Measured properties

As measured, C6H3Br2O (C2, 48 atoms per cell, 90 K, diffraction) is found to have a volume of the unit cell of 654 Å³.
YH2 (fluorite, Fm-3m, Z = 4) was studied experimentally, and its volume of the unit cell equals 141 Å³.
As measured, C7H9ClNO (P-1, Z = 2, 104 K, diffraction) is found to have a volume of the unit cell of 369 Å³.
As measured, VN (rock salt, Fm-3m, 8 atoms per cell) is found to have a volume of the unit cell of 70 Å³.
As measured, FePd3 (AuCu3 type, Pm-3m, 4 atoms per cell, 296 K, partially ordered, 12% Pd on Fe sites, neutron powder diffraction) is found to have a volume of the unit cell of 57 Å³.
As measured, BaWO4 (tetragonal, I41/a, Z = 4) is found to have a volume of the unit cell of 401 Å³.
As measured, VS (hexagonal, P63/mmc, Z = 2) is found to have a volume of the unit cell of 56 Å³.
CaSnO3 (Pm-3m, 5 atoms per cell, diffraction) was studied experimentally, and its volume of the unit cell equals 55 Å³.
As measured, Nb13CuO33 (C2/m, Z = 2, 294 K, diffraction) is found to have a volume of the unit cell of 1320 Å³.
DyNiSi (Pnma, 12 atoms per cell, X-ray powder diffraction) was studied experimentally, and its volume of the unit cell equals 204 Å³.
As measured, RuO2 (P42/mnm, Z = 2, 295 K, powder X-ray diffraction) is found to have a volume of the unit cell of 63 Å³.
Ga3Ni2 (D5_13 type, P-3m1, 5 atoms per cell) was studied experimentally, and its volume of the unit cell equals 70 Å³.
Ag2GeS3 (Cmc21, Z = 4, diffraction) was studied experimentally, and its volume of the unit cell equals 530 Å³.
Al2O3 (corundum, R-3c, hexagonal axes, Z = 6) was studied experimentally, and its volume of the unit cell equals 253 Å³.
RbAu (Pm-3m, 2 atoms per cell, single crystal, single-crystal structure refinement) was studied experimentally, and its volume of the unit cell equals 69 Å³.
BaFe2As2 (tetragonal, I4/mmm, 10 atoms per cell, 175 K) was studied experimentally, and its volume of the unit cell equals 203 Å³.
HfTe2 (CdI2 type, P-3m1, 3 atoms per cell) was studied experimentally, and its volume of the unit cell equals 90 Å³.
Ba7Ca2Mn5O20 (21R, R-3m, hexagonal axes, Z = 3) was studied experimentally, and its volume of the unit cell equals 1510 Å³.
GaMo4S8 (F-43m, Z = 4, single crystal, X-ray diffraction) was studied experimentally, and its volume of the unit cell equals 921 Å³.
YbPO4 (xenotime, I41/amd, 24 atoms per cell) was studied experimentally, and its volume of the unit cell equals 276 Å³.
As measured, Ge2Sb2Te5 (alloy, P-3m1, 9 atoms per cell, resonant single-crystal synchrotron X-ray diffraction) is found to have a volume of the unit cell of 267 Å³.
As measured, MgWO4 (P2/c, 12 atoms per cell, diffraction) is found to have a volume of the unit cell of 132 Å³.
As measured, Cs2MoS4 (Pnma, 28 atoms per cell, diffraction) is found to have a volume of the unit cell of 931 Å³.
Co2Al5 (D8_11, P63/mmc, Z = 4) was studied experimentally, and its volume of the unit cell equals 385 Å³.
As measured, C3H5O8N3 (Cmc21, 76 atoms per cell, 293 K, diffraction) is found to have a volume of the unit cell of 797 Å³.
As measured, NbN (ε, hexagonal, P63/mmc, 8 atoms per cell) is found to have a volume of the unit cell of 85 Å³.
HoPdBi (half-Heusler, MgAgAs-type, F-43m, 12 atoms per cell, powder, X-ray diffraction) was studied experimentally, and its volume of the unit cell equals 289 Å³.
As measured, Ba2FeUO6 (Fm-3m, 40 atoms per cell, experimental value quoted from Galasso) is found to have a volume of the unit cell of 574 Å³.
As measured, GaSe (P63mc, 16 atoms per cell, diffraction) is found to have a volume of the unit cell of 391 Å³.
As measured, Li2TlAu (F-43m, 16 atoms per cell, diffraction) is found to have a volume of the unit cell of 281 Å³.
As measured, FeO (rock salt, Fm-3m, 8 atoms per cell, 299 K) is found to have a volume of the unit cell of 79 Å³.
C5H4N2 (P-1, Z = 2, 190 K, diffraction) was studied experimentally, and its volume of the unit cell equals 225 Å³.